Measured properties

| compound | unit cell volume [Å³], experimental |
|---|---|
| K2AgSb (C2221, Z = 4, diffraction) | 544 |
| EuLaCuS3 (Pnma, 24 atoms per cell, powder X-ray diffraction) | 528 |
| C8H12BP (P-1, Z = 2, 99 K, diffraction) | 420 |
| PdAs2 (pyrite, Pa-3, 12 atoms per cell) | 214 |